DFT results

r2SCAN meta-GGA gives Ni4ZnAl3 in P4/mmm a cell volume per atom of 11.7 Å³ per atom. BEEF-vdW gives BiSbGeO5 in Cm a cell volume per atom of 15.3 Å³ per atom. r²SCAN+rVV10 predicts that Y2Se3 in C2/c has a cell volume per atom of 28.5 Å³ per atom. r2SCAN meta-GGA predicts that Nb2Mo3 in I4/mmm has a cell volume per atom of 16.5 Å³ per atom. mBEEF gives Sn2GeSi in P3m1 (+1.5% (11-20) biaxial strain) a cell volume per atom of 28.4 Å³ per atom. MACE-MPA-0 (machine-learned potential) gives Ni2In3 in P-3m1 (uniaxial strain ∥ [11-20]: -0.8%) a cell volume per atom of 18.2 Å³ per atom. Experiment gives unstrained Ni2In3 (P-3m1) a volume of 17.65 Å³/atom (diffraction). r2SCAN meta-GGA gives SrZn2Al2 in P4/mmm a cell volume per atom of 20.4 Å³ per atom. r2SCAN meta-GGA gives CsKLi2O2 in Cm a cell volume per atom of 18.0 Å³ per atom. r2SCAN meta-GGA gives SiO2 in P6_1 a cell volume per atom of 15.0 Å³ per atom. When SiO2 (P3221) is measured, the volume is 12.57 Å³/atom (diffraction). r2SCAN meta-GGA predicts that YZr3N4 in Cmmm has a cell volume per atom of 12.6 Å³ per atom. GGA-PBEsol predicts that YFeB in P4/nmm (remark: doubtful: it relaxed to a cell whose proportions differ from the given one's by over 8%) has a cell volume per atom of 15.5 Å³ per atom. GGA-PBEsol predicts that HfRhPtMg in I-4m2 has a cell volume per atom of 16.1 Å³ per atom. r2SCAN meta-GGA predicts that CaCu2 in P6/mmm has a cell volume per atom of 19.3 Å³ per atom. r²SCAN+U+rVV10 gives Cr2VI6 in Pnnm a cell volume per atom of 32.6 Å³ per atom. r²SCAN+rVV10 gives Cu(O2)F2 in C2/m a cell volume per atom of 13.0 Å³ per atom. HSE06 hybrid DFT predicts that ZnPbHg2SeTe3 in Pmm2 has a cell volume per atom of 34.5 Å³ per atom. r2SCAN meta-GGA predicts that Cs2NaGdH6 in Fm-3m has a cell volume per atom of 20.1 Å³ per atom. r²SCAN+rVV10 predicts that Nb3TaMo4 in P4/mmm has a cell volume per atom of 16.5 Å³ per atom. HSE06 hybrid DFT gives CsRbCu2F6 in I422 (at 4 GPa) a cell volume per atom of 14.6 Å³ per atom. r2SCAN meta-GGA gives Ca2Cu3Zn8Al6 in Cmcm a cell volume per atom of 15.7 Å³ per atom. r2SCAN meta-GGA gives Mg3Ir2In2 in P6_3/mmc a cell volume per atom of 18.6 Å³ per atom. r2SCAN meta-GGA predicts that Pb2MnF11 in Ibam has a cell volume per atom of 14.5 Å³ per atom. r²SCAN+rVV10 gives TaMnCrS6 in Cm a cell volume per atom of 19.1 Å³ per atom. r²SCAN+rVV10 gives KGdMgSe3 in Cmcm a cell volume per atom of 28.5 Å³ per atom. DFT-LDA predicts that Cu6GaGe in P-6m2 has a cell volume per atom of 11.8 Å³ per atom. r2SCAN meta-GGA predicts that Cu4CdZnGe2S8 in P-42m has a cell volume per atom of 19.2 Å³ per atom. r2SCAN meta-GGA gives Mg3MoPd12 in P4/mmm a cell volume per atom of 15.1 Å³ per atom. r2SCAN meta-GGA gives La5Ni2As in Pna2_1 a cell volume per atom of 27.3 Å³ per atom. r2SCAN meta-GGA gives Zr2GaSi in Amm2 a cell volume per atom of 18.4 Å³ per atom. r²SCAN+U+rVV10 predicts that Rb2LiMnCl5 in Cmc2_1 has a cell volume per atom of 26.6 Å³ per atom. MS2 gives YNiAl in P-62m a cell volume per atom of 17.9 Å³ per atom. r2SCAN meta-GGA predicts that Fe3GeN in Cmcm has a cell volume per atom of 11.2 Å³ per atom.